Computed values

| Formula | Space group | System | expt. | Theory | Remark | Result |
|---|---|---|---|---|---|---|
| Au2 Ba1 Pd1 | R-3m | - | - | r2SCAN | - | atomic volume 25.6 Å3/atom |
| stannite Cu2ZnSiTe4 | I-42m | (100) plane strained biaxially by +2.4% | - | LDA | - | frequency of the lowest Γ-point optical mode (negative values denote imaginary frequencies) 48.98 1/cm |
| Ba1 Rh1 | R-3m | - | - | r2SCAN+rVV10 | - | 5p-projected electron count per Ba site in the occupied bands 6.0; occupied Ba 5p band center relative to the Fermi level -13.70 eV; 4d-projected electron count per Rh site in the occupied bands 8.5; occupied Rh 4d band center relative to the Fermi level -2.20 eV |
| Ti2Ni-type Hf2Rh | - | - | formation enthalpy -201 kJ/mol | r2SCAN | - | formation energy from the elements -0.64 eV atom⁻¹ |
| CaRh4Ga2Si | R-3m | - | - | r2SCAN | - | atomic volume 15.4 Å3/atom |
| glassy (SiO2)0.621(Al2O3)0.221(P2O5)0.159 | - | - | - | r2SCAN+rVV10 | a learned potential made the glass | 300 K min. thermal conductivity (Cahill-Pohl) 1.1 W m⁻¹ K⁻¹; high-temperature minimum thermal conductivity (Cahill model) 1.2 W m⁻¹ K⁻¹; P-wave velocity VP 5.90 km/s; transverse sound velocity vt 3.45 km/s |
| Al2 O8 Si2 Sr1 | P-3c1 | 600 K | - | r2SCAN | - | phonon frequency at which cumulative κ_lat reaches 50% of the total 89 1/cm; phonon frequency at which cumulative κ_lat reaches 90% of the total 426 1/cm |
| Ag3 Li1 | I4/mmm | - | - | r2SCAN with the coupling to phonons | - | r2SCAN Sommerfeld coefficient 3.09 mJ/(mol K²) |
| CoFeRhSe4 | P4122 | - | - | r2SCAN | - | distance to the convex hull 41 meV atom⁻¹; E_coh 3.96 eV atom⁻¹; mass density 6.62 g/cm³ |
| H6 Si1 Sr1 | R-3m | - | - | r2SCAN | - | formation energy from the elements -0.27 eV atom⁻¹ |
| (BixCr1−x)2Te3 (x = 0.75) | R-3m | randomly mixed alloy | - | r2SCAN+rVV10 | - | heat of mixing 17.6 meV atom⁻¹; Ω (regular solution model) 0.235 eV per shared site; total spin moment per atom 0.30 μB/atom; mass density 7.29 g/cm³; excess volume over the linear Vegard interpolation between end members 1.5 % |
| Hf1 Mg3 Rh4(001) | P4/mmm | terminated by 2 Mg, with 2 Rh beneath and, on the other side, terminated by 2 Rh, with MgHf beneath | - | r2SCAN | - | mean surface energy γ 1.84 J/m²; tensile surface stress averaged over both faces and all in-plane directions 0.8 N/m |
| H2 Hf2 Pd1 | I4/mmm | - | - | r2SCAN | - | reflectance dip wavelength 440 nm; reflectance at the local minimum of the reflection spectrum 30 % |
| As1 La7 P5 | Cmcm | - | - | r2SCAN+rVV10 | - | mean Bader charge on lanthanum atoms 1.54 e; mean Bader charge on arsenic atoms -1.81 e; mean Bader charge on phosphorus atoms -1.79 e |
| β-Al0.5In0.25Ga1.25O3/β-Ga2O3 on β-Ga2O3(010) | - | - | - | a dielectric-dependent hybrid with spin–orbit coupling | - | conduction band offset (β-Ga2O3 relative to β-Al0.5In0.25Ga1.25O3) -0.230 eV; calculated Eg(β-Al0.5In0.25Ga1.25O3) 5.172 eV; calculated Eg(β-Ga2O3) 5.041 eV |
| Ag1 Cu1 Si1 Te4 Zn1 | I-4 | tellurium-site fluorine | - | r2SCAN+rVV10 with HSE06 band edges | - | E(+/-) - E_VBM 0.73 eV; E_CBM - E(+/-) 0.25 eV |
| Cd1 H6 Ir1 Rb1 | P312 | - | - | r2SCAN | - | atomic volume 14.2 Å3/atom |
| Au1 Cu1 O2 | R-3m | - | - | r2SCAN | - | average spin moment per Cu atom including induced moments 1.65 Bohr magnetons |
| Cu2GaAlO4 | P-3m1 | at 8 GPa | - | PBEsol | - | frequency of the lowest Γ-point optical mode (negative values denote imaginary frequencies) 55.06 1/cm; direction-averaged lattice contribution to the thermal conductivity at 300 K 46.98 W m⁻¹ K⁻¹; κph(300 K) perpendicular to the c axis 41.93 W m⁻¹ K⁻¹; lattice contribution to the c-axis thermal conductivity at 300 K 57.10 W m⁻¹ K⁻¹; average lattice thermal conductivity of the isotopically pure crystal at 300 K 47.83 W m⁻¹ K⁻¹ |
| In2 Mg6 Zn1 | P-62m | - | - | r2SCAN | - | calculated bandgap 0.00 eV |
| B2 Ir5 Mn2 Zn1 | P4/mbm | - | - | r2SCAN | - | calculated band gap with SOC 0.00 eV |
| Ce2WN4 | I4/mmm | - | - | HSE06 | - | calculated bandgap 0.20 eV |
| Co4Pd | C2/c | - | - | r2SCAN+rVV10 | - | calculated bandgap 0.00 eV |
| O9 P2 Ti2 | C2/m | - | - | DD-r2SCANH | - | calculated bandgap 5.16 eV |